First-principles data

Q: What does PBEsol give for TiInN2 [P4/nmm] (2 + 2 superlattice)?
A: The average volume per atom is 11 A^3/atom.

Q: What does PET-OMAD-S (machine-learned potential) give for fcc Tc?
A: The average volume per atom is 14 A^3/atom.
As measured, Tc (P63/mmc) has a volume of 14.30 Å³/atom (diffraction).

Q: What does PBEsol give for NaCl-type SrSe (at 2 GPa)?
A: The average volume per atom is 29 A^3/atom.
When SrSe (Fm-3m) at ambient pressure is measured, the volume is 30.23 Å³/atom (diffraction).

Task: estimate the r2SCAN+rVV10 result for orthorhombic VBaN₂Br [No. 20].
Answer: average volume per atom 20 A^3/atom

Q: What does r2SCAN give for hexagonal TiZr₅ [No. 189]?
A: The average volume per atom is 22 A^3/atom.

Task: estimate the r2SCAN+U result for tetragonal VSiO₄ [No. 109].
Answer: average volume per atom 9 A^3/atom

Q: What does PBEsol give for MoCoNi2 [I4/mmm]?
A: The average volume per atom is 11 A^3/atom.

Task: estimate the r2SCAN result for NbOs2 [P63/mmc].
Answer: average volume per atom 15 A^3/atom

Q: What does LDA give for tetragonal MnSbO₄ [No. 109]?
A: The average volume per atom is 10 A^3/atom.

Q: What does HSE06 give for tetragonal CrMnLiF₆ [No. 102]?
A: The average volume per atom is 12 A^3/atom.

Task: estimate the r2SCAN+rVV10 result for cubic BaKSb₂O₆ [No. 225].
Answer: average volume per atom 14 A^3/atom

Q: What does HSE06 give for zircon-type ThGeO₄?
A: The average volume per atom is 14 A^3/atom.
In experiments on it, the volume is 14.24 Å³/atom (diffraction).

Q: What does r2SCAN give for orthorhombic TcLaGeSi [No. 63]?
A: The average volume per atom is 20 A^3/atom.

Task: estimate the r2SCAN result for monoclinic Co₆H [No. 12].
Answer: average volume per atom 10 A^3/atom

Q: What does PET-OMat-S (machine-learned potential) give for Fe2Co2PdPtNi2 [Pmmm] (2 + 2 superlattice)?
A: The average volume per atom is 12 A^3/atom.

Q: What does r2SCAN give for ThMn12-type Fe₁₂Lu?
A: The average volume per atom is 13 A^3/atom.

Q: What does r2SCAN+rVV10 give for rhombohedral KScC₂O₆ [No. 148]?
A: The average volume per atom is 12 A^3/atom.

Q: What does r2SCAN give for Si3(BO3)4 [I-43d]?
A: The average volume per atom is 14 A^3/atom.

Q: What does r2SCAN+rVV10 give for Ir2Se2BrCl [Pmm2]?
A: The average volume per atom is 22 A^3/atom.

Task: estimate the r2SCAN+D4 result for monoclinic PBrCl₈ [No. 8].
Answer: average volume per atom 29 A^3/atom

Q: What does PBE give for LiMoF4 [P-1]?
A: The average volume per atom is 12 A^3/atom.

Task: estimate the r2SCAN+rVV10 result for orthorhombic CuNaCO₃ [No. 62].
Answer: average volume per atom 11 A^3/atom

Task: estimate the r2SCAN result for LiZn4GaO6 [C222].
Answer: average volume per atom 11 A^3/atom

Task: estimate the r2SCAN+rVV10 result for orthorhombic BeLiBr₃ [No. 20].
Answer: average volume per atom 25 A^3/atom

Task: estimate the PBE result for K3SbSe4 [I-43m].
Answer: average volume per atom 34 A^3/atom
In the lab, K3SbSe4 (R3c) shows a volume of 31.74 Å³/atom (diffraction).

Q: What does PBE+D4 give for hcp Cd (at 3 GPa)?
A: The average volume per atom is 20 A^3/atom.
In experiments on Cd (P63/mmc) at ambient pressure, the volume is 21.59 Å³/atom (diffraction).

Task: estimate the PBEsol result for tetragonal SnCd₄CsSb₂ [No. 123].
Answer: average volume per atom 30 A^3/atom

Task: estimate the rev-vdW-DF2 result for tetragonal Rb [No. 139].
Answer: average volume per atom 86 A^3/atom
When Rb (Im-3m) is measured, the volume is 87.10 Å³/atom (5 K, diffraction).

Q: What does r2SCAN give for orthorhombic IrTh [No. 62]?
A: The average volume per atom is 24 A^3/atom.

Q: What does r2SCAN give for hexagonal Mg₂CaLi₃N₃ [No. 194]?
A: The average volume per atom is 11 A^3/atom.

Task: estimate the r2SCAN result for monoclinic V₂Ni₃S₆ [No. 12].
Answer: average volume per atom 15 A^3/atom

Q: What does r2SCAN give for tetragonal CoNa₂N [No. 123]?
A: The average volume per atom is 21 A^3/atom.